At the HSEsol level, AgCu3Cl4 (No. 121) ((001) biaxial strain, ε∥ = +1.6%, ε⊥ = 0) shows a computed Eg of 2.1 eV.
At the r2SCAN+D3(BJ)-ATM level, Sn3Au4GeAs4 (No. 1) (remark: doubtful: the gap is so narrow that the bands may be crossed or inverted) shows a computed Eg of 0.1 eV.
At the DFT-r2SCAN level, MgSr6Ba12 (No. 148) shows a computed Eg of 0.0 eV.
According to DFT-r2SCAN, GaMnTaC (No. 186) has a computed Eg of 0.0 eV.
According to MS2, Zr2As (No. 139) (using the Ti2As cell parameters) has a computed Eg of 0.0 eV.
At the DFT-r2SCAN level, TaTi5C6 (No. 12) shows a computed Eg of 0.0 eV.
According to HSEsol, a sheet of ZnCl2 (-0.75% biaxial strain in its plane) has a computed Eg of 6.2 eV.
According to DFT-HSE06, SnNi4Si3 (No. 35) (using the Ni4GeSi3 cell parameters) has a computed Eg of 0.0 eV.
At the DFT-HSE06 level, MoY2Na3O6 (No. 12) shows a computed Eg of 3.3 eV.
At the r2SCAN+rVV10 level, BiK18P5 (No. 8) shows a computed Eg of 0.5 eV.
As measured, InHg7S6Cl5 (triclinic) has a band gap of 2.54 eV. According to revTPSS, InHg7S6Cl5 (No. 2) has a computed Eg of 1.7 eV.
According to DFT-HSE06, RuScAcO6 (No. 149) has a computed Eg of 0.5 eV.
At the r2SCAN0+SOC level, Cd7S3SeTe3 (No. 160) shows a computed Eg of 1.3 eV.
According to DFT (LDA), C14H30Cl2N4O8 (P1) (at 2 GPa) has a computed Eg of 4.2 eV.
At the DFT-r2SCAN level, NaBi(CO3)2 (Pmc21) shows a computed Eg of 4.4 eV.
According to DFT-HSE06, PuCr4S8 (No. 166) has a computed Eg of 0.2 eV.
At the DFT-HSE06 level, HfSnK2Se4 (No. 10) shows a computed Eg of 0.6 eV.
At the DFT-HSE06 level, PuZnNaO5 (No. 15) shows a computed Eg of 2.8 eV.
According to PBEsol+DMFT, TiW3Zr2C6 (No. 99) (under biaxial strain of +2% in the (100) plane) has a computed Eg of 0.0 eV.
As measured, NiHoSb (F-43m) has a band gap of 0.15 eV (thermal activation gap). At the an optimally tuned hybrid level, NiHoSb (No. 216) (at the r2SCAN geometry) (remark: 4f levels left out) shows a computed Eg of 0.5 eV.
According to DFT-HSE06, a disordered solid solution of (Ga0.9375As0.0625)2O3 (No. 12) has a computed Eg of 2.7 eV.
According to optB88-vdW, SnHgCu2Se2Te2 (No. 42) (+1% [010] uniaxial strain, lateral dimensions fixed) has a computed Eg of 0.0 eV.
At the DFT-r2SCAN level, VSc3O7 (No. 20) shows a computed Eg of 1.8 eV.
At the DFT-HSE06 level, RuNaK2O5 (No. 144) shows a computed Eg of 1.9 eV.
According to DFT-HSE06, BaZr4(AsO4)6 (R-3) has a computed Eg of 6.5 eV.
At the DFT-HSE06 level, MnInCrO4 (Imma) shows a computed Eg of 3.4 eV.
According to HISS+SOC, SnIrTe (No. 14) (under biaxial strain of -1.5% in the (001) plane) has a computed Eg of 0.7 eV.
According to WC, the (001) surface of MgGaAs (C2) (7.5 Å film) has a computed Eg of 0.0 eV.
At the DFT-HSE06 level, silver nitrate (AgNO3) (No. 167) shows a computed Eg of 3.4 eV.
According to DFT-HSE06, Pt5TiP (No. 123) (using the ScPt5P cell parameters) has a computed Eg of 0.0 eV.
According to r2SCAN+rVV10, C7H7NO4Se (No. 19) has a computed Eg of 3.1 eV.
According to DFT-r2SCAN, K2AlF5·H2O (No. 63) has a computed Eg of 7.1 eV.